Computed values

Calculations on CsIrF6 (space group R-3) with HSE06 yield a calculated minimum direct band gap of 2.02 eV.

With HSE06+D3, we obtain for ordered Mg0.25Cd0.75S (space group #31) a calculated minimum direct band gap of 2.86 eV, a calculated fundamental gap including spin–orbit effects of 2.84 eV, a crystal density of 4.27 g/cm^3 and a decomposition energy ΔE_d (compound minus competing phases) of 28 meV per atom.

With HSE06, we obtain for C24H30N6O6S2 (space group #2) a calculated minimum direct band gap of 2.85 eV and a calculated fundamental gap including spin–orbit effects of 2.85 eV.

With B3LYP, we obtain for monoclinic germanium phosphide (space group #12) (remark: it relaxed far from the starting structure) a calculated minimum direct band gap of 2.83 eV. When it is measured, the band gap is 0.9 eV.

Calculations on Al2Nd4O9 (space group #14) with HSE06 (remark: 4f levels left out) yield a calculated minimum direct band gap of 5.58 eV.

With GW (G0W0 from r2SCAN), we obtain for MnPS3 (space group C2/m) a calculated minimum direct band gap of 3.19 eV, a calculated fundamental gap including spin–orbit effects of 3.12 eV, a Z factor at the valence band edge of 0.75 and a Z_CBM of 0.74. Experimentally, it has a band gap of 3.0 eV and an optical gap of 3.0 eV (monoclinic).

Calculations on MnCdTeO6 (space group #163) with HSE06 yield a calculated minimum direct band gap of 3.87 eV and a calculated fundamental gap including spin–orbit effects of 3.80 eV.

With r2SCAN+U+rVV10, we obtain for WCs2Cl4F2 (space group #12) a calculated minimum direct band gap of 2.11 eV and a calculated fundamental gap including spin–orbit effects of 2.03 eV.

With HSE06, we obtain for IrBa3LiO6 (space group #15) a calculated minimum direct band gap of 1.69 eV.

With HSE06, we obtain for GaCdBr5 (space group #15) a calculated minimum direct band gap of 2.96 eV and a calculated fundamental gap including spin–orbit effects of 2.93 eV.

Calculations on ZrCuLa2O6 (space group #11) with HSE06 yield a calculated minimum direct band gap of 3.24 eV.

With r2SCAN+rVV10, we obtain for Cd2PbK2Te4 (space group #12) a calculated minimum direct band gap of 1.71 eV and a calculated fundamental gap including spin–orbit effects of 1.26 eV.

Calculations on Mn3Cs2S4 (space group #72) with r2SCAN+U yield a calculated minimum direct band gap of 3.11 eV.

With HSE06, we obtain for Li2MgGeO4 (space group Pmn21) a calculated minimum direct band gap of 5.85 eV and a calculated fundamental gap including spin–orbit effects of 5.85 eV. Measurements on it find a band gap of 5.47 eV (orthorhombic Pmn2_1, powder, 300 K, diffuse reflectance spectroscopy).

Calculations on PbK2TeO6 (space group #146) with HSE06 yield a calculated minimum direct band gap of 3.21 eV, a calculated fundamental gap including spin–orbit effects of 3.12 eV and a calculated direct band gap with SOC of 3.22 eV.

Calculations on K3V2Cl7 (space group I4/mmm) with HSE06 yield a calculated minimum direct band gap of 4.03 eV.

Calculations on Hf2Se3S3 (space group Pm) with HSE06 yield a calculated minimum direct band gap of 1.35 eV, a calculated fundamental gap including spin–orbit effects of 1.21 eV and a calculated direct band gap with SOC of 1.26 eV.

Calculations on magnesium thioaluminate (MgAl2S4) (space group #166) with GW (G0W0 from r2SCAN) yield a calculated minimum direct band gap of 4.06 eV, a Z factor at the valence band edge of 0.79 and a Z_CBM of 0.82. In the lab, MgAl2S4 (Pnma) shows an optical gap of 4.33 eV (at 13 K, by optical absorption, on a single crystal).

With HSE06, we obtain for Co5Ta4Sb5 (space group #82) a calculated minimum direct band gap of 1.87 eV, a calculated fundamental gap including spin–orbit effects of 1.51 eV and a calculated direct band gap with SOC of 1.85 eV.

With HSE06, we obtain for GeNb2Se4 (space group P21/c) a calculated minimum direct band gap of 0.34 eV, a calculated fundamental gap including spin–orbit effects of 0.22 eV and a calculated direct band gap with SOC of 0.33 eV.

With r2SCANh, we obtain for LaZrSbO6 (space group Pna21) a calculated minimum direct band gap of 5.20 eV, a calculated fundamental gap including spin–orbit effects of 5.12 eV, a crystal density of 6.16 g/cm^3 and a decomposition energy ΔE_d (compound minus competing phases) of 0 meV per atom.

Calculations on GaFe2YSr2O7 (space group #9) with HSE06 yield a calculated minimum direct band gap of 2.36 eV.

Calculations on Cs4P2S9 (space group C2/c) with r2SCAN+rVV10 yield a calculated minimum direct band gap of 2.76 eV.

Calculations on Sr2CoMoO6 (space group C2/m) with HSE06 yield a calculated minimum direct band gap of 2.59 eV.

Calculations on ZnBe2Se3 (space group Cc) with HSE06 yield a calculated minimum direct band gap of 3.83 eV, a calculated fundamental gap including spin–orbit effects of 3.40 eV and a calculated direct band gap with SOC of 3.82 eV.

With HSE06, we obtain for CuLaSrSe3 (space group #62) a calculated minimum direct band gap of 2.09 eV.

With r2SCAN+rVV10, we obtain for C26H26BrN3O3 (space group #1) a calculated minimum direct band gap of 2.42 eV.

Calculations on C13H11CuN3O2S (space group #2) with r2SCAN+rVV10 yield a calculated minimum direct band gap of 1.77 eV.

Calculations on Ti3O5 (space group Cmc21) with HSE06 yield a calculated minimum direct band gap of 1.57 eV. Measurements on Ti3O5 (C2/m) find a band gap of 0.14 eV.

Calculations on FeCaTl2Cl6 (space group #14) with r2SCAN+U+rVV10 yield a calculated minimum direct band gap of 3.27 eV and a calculated fundamental gap including spin–orbit effects of 3.23 eV.

Calculations on Ru2ZnO6 (space group #136) with r2SCAN yield a calculated minimum direct band gap of 0.33 eV.

With HSE06, we obtain for magnesium dititanate (MgTi2O5) (space group #63) a calculated minimum direct band gap of 4.56 eV and a calculated fundamental gap including spin–orbit effects of 4.52 eV. Experiment gives MgTi2O5 (Cmcm) a band gap of 3.4 eV (pseudobrookite).